DFT-r2SCAN gives the (0001) face of PdCrO<sub>2</sub> delafossite (O-terminated, with Cr beneath) a work function φ of 7.2 eV. PET-MAD-S 1.6 (machine-learned potential) gives As substituting for Ge in PdPtGe (P63mc) (1 in 12) a substitution energy of 0.4 eV. r2SCAN+rVV10 shifted to the HSE06 gap gives Rb<sub>2</sub>NpBr<sub>4</sub>F<sub>2</sub> (C2/m) a lowest photon energy with direct absorption coefficient α<sub>dir</sub> ≥ 1 μm⁻¹ of 4.03 eV, a calculated E<sub>onset</sub> − E<sub>g</sub> of 0.84 eV, a lowest photon energy with direct absorption coefficient α<sub>dir</sub> ≥ 10 μm⁻¹ of 5.62 eV, a 589 nm absorption coefficient due to k-conserving transitions of 0.00 per μm and a theoretical maximum power conversion efficiency of a 0.5 μm thick solar cell from direct absorption of 0.2 %. r2SCAN with HSE06 band edges gives substitutional F on the O site (FO) in K<sub>4</sub>Er<sub>3</sub>ScO<sub>8</sub> (R-3m) (Wyck. 18h, x/a = 0.16, y/b = 0.84, z/c = 0.56, allowed chemical potentials that minimize the defect's E<sub>f</sub>) (remark: further charges may be stable) a formation energy for E<sub>F</sub> in the middle of the band gap of -0.12 eV. r2SCAN+rVV10 predicts that MgAu(100) grown on Te<sub>2</sub>SO<sub>7</sub>(010) (remark: this method failed a lab check: work of separation) has a work per unit area to separate the interface into two free surfaces of 1.07 J/m². DFT-r2SCAN gives SrPd2SnSi (P4/nmm) a stiffness matrix element C<sub>11</sub> of 143 GPa, a stiffness matrix element C<sub>12</sub> of 46.2 GPa, a stiffness matrix element C<sub>13</sub> of 84.3 GPa, a stiffness matrix element C<sub>33</sub> of 128 GPa, a stiffness matrix element C<sub>44</sub> of 40.7 GPa and a stiffness matrix element C<sub>66</sub> of 32.8 GPa. HSE06+D3 predicts that substitutional Se on the O site (SeO) (site 3 of 3) in Te<sub>2</sub>O<sub>3</sub>F<sub>2</sub> (P-1) (1/12 substitution) has a unit-cell parameter a of 5.716 Å, a b of 6.217 Å, a c lattice constant of 7.080 Å, a doped-site bond distance d<sub>avg</sub>, averaged over the 2 nearest neighbours of 2.575 Å and a relative variation of the volume per atom of 10.51 %. DFT-r2SCAN predicts that κ-AlF<sub>3</sub> has a percent change in lattice parameter a per 1% change in volume of 0.35 and a % change in c per 1% change in cell volume of 0.30. DFT-r2SCAN gives K<sub>2</sub>GeO<sub>2</sub> (P-1) a mean K Bader volume of 20.6 Å³, a mean Ge Bader volume of 24.2 Å³ and a mean O Bader volume of 17.0 Å³. r2SCAN+rVV10 predicts that RbCaGaTe<sub>3</sub> (Cmcm) has a calculated smallest direct band-gap energy E<sub>g</sub>,dir of 0.91 eV and a calculated band gap with SOC of 0.76 eV. r2SCAN+rVV10 predicts that GaAl<sub>2</sub>SnSe<sub>6</sub> (C2/c) has a Pugh's ductility index (B/G) of 1.69, a longitudinal wave speed c<sub>L</sub> of 2.77 km/s, a transverse sound velocity of 1.59 km/s, a Debye-averaged speed of sound of 1.77 km/s, a Debye temperature (Θ<sub>D</sub>) of 175 K and a minimum lattice thermal conductivity of 0.37 W/m-K. Experiment gives AgAlSe2 (I-42d) a band gap of 2.55 eV. LC-ωPBE predicts that chalcopyrite AgAlSe2 (I-42d) (on the r2SCAN structure) has a calculated smallest direct band-gap energy E<sub>g</sub>,dir of 7.00 eV. r2SCAN+rVV10 gives Ba<sub>8</sub>PN<sub>3</sub>I<sub>4</sub> (R-3m) a shortest Ba–N distance of 2.83 Å, a shortest Ba–P distance of 3.06 Å and a shortest Ba–I distance of 3.52 Å. r2SCAN+rVV10 predicts that Y2PtSb (Amm2) has a spectral reflectance R(λ) at 450 nm of 50 %, a spectral reflectance R(λ) at 550 nm of 43 %, a spectral reflectance R(λ) at 633 nm of 45 % and a spectral reflectance R(λ) at 650 nm of 44 %. DFT-r2SCAN predicts that B2 RhAl (Pm-3m) has a mean atomic volume of 13 A^3/atom. r2SCAN+rVV10 with HSE06 band edges gives substitutional F on the Te site (FTe) in MgCd<sub>2</sub>ZnTe<sub>4</sub> (I-4) (in the growth limit that most favours this defect) a formation energy for E<sub>F</sub> in the middle of the band gap of 2.25 eV.